Calculated properties

cubic ScB$_3$N$_4$ [P-43m]
functional: r2SCAN meta-GGA
G$_H$: 74.50 GPa
E$_{Hill}$: 204.8 GPa
elastic tensor component C$_{11}$: 410.1 GPa
elastic tensor component C$_{12}$: 203.1 GPa
elastic tensor component C$_{44}$: 59.63 GPa

hexagonal lanthanum oxide
functional: sX-LDA
calculated band gap E$_g$: 4.96 eV
observed: band gap = 5.5 eV (optical edge)

InGaAs2 [Cm], +1.5% biaxial strain in the (001) plane, other dimensions held
functional: MACE-MPA-0 (machine-learned potential)
lowest zone-center optical phonon frequency (negative if imaginary): 49.27 cm⁻¹

orthorhombic Sc$_2$NiCuGa$_4$ [Amm2]
functional: r2SCAN meta-GGA
average Sc Bader charge: 1.53 e
average Ni Bader charge: -0.87 e
average Cu Bader charge: -0.78 e
average Ga Bader charge: -0.36 e

tetragonal ZrGa$_3$ [I4/mmm]
functional: r2SCAN meta-GGA
zirconium electric field gradient (V$_{zz}$): -1.27 ×10²¹ V/m²
electric field gradient asymmetry η at the zirconium nucleus: 0.00
magnitude of C$_Q$(Zr): 5.41 MHz
highest nuclear quadrupole resonance frequency of zirconium: 1.62 MHz

Li3As [P63/mmc]
functional: r²SCAN with spin–orbit coupling
remark: The undoped crystal's own electrons and holes change the coefficient by 10 μV/K or more up to 10¹⁸ per cm³ at 900 K, and the second set's often at heavier doping and lower temperature too. Those values hang on the gap, and on giving electrons and holes the same relaxation time. r2SCAN usually makes a gap too narrow. HSE06 gives these bands a gap of 1.08 eV
600 K thermoelectric power (TEP) without doping: -428 uV/K
900 K thermoelectric power (TEP) without doping: -302 uV/K

orthorhombic ordered Mg$_7$Ga$_{0.5}$Al$_{0.5}$ [Amm2]
functional: r2SCAN meta-GGA
bulk elastic modulus: 43 GPa

Ag2S [Cmcm]
functional: GW (G0W0 from r²SCAN)
quasiparticle weight at the valence band maximum: 0.76

luzonite-type In3GaAs4 [P-43m]
functional: HSE06+D3
atomic volume: 25.9 Å³ per atom

orthorhombic Ti$_2$OF$_5$ [Imm2]
functional: r²SCAN+U
density: 3.05 g/cc

Sc8Rh2Al [Imm2]
functional: r2SCAN meta-GGA
real dielectric function ε$_1$(633 nm): -0.81
imaginary part of the dielectric constant at a wavelength of 633 nm: 18

rhombohedral Sm$_3$Rh$_2$ [R-3]
functional: r2SCAN meta-GGA
modulus of rigidity: 19.7 GPa
modulus of elasticity in tension: 54.1 GPa
Poisson's ratio: 0.37
density: 8.94 g/cc
bulk modulus B: 71.1 GPa
universal elastic anisotropy index: 0.12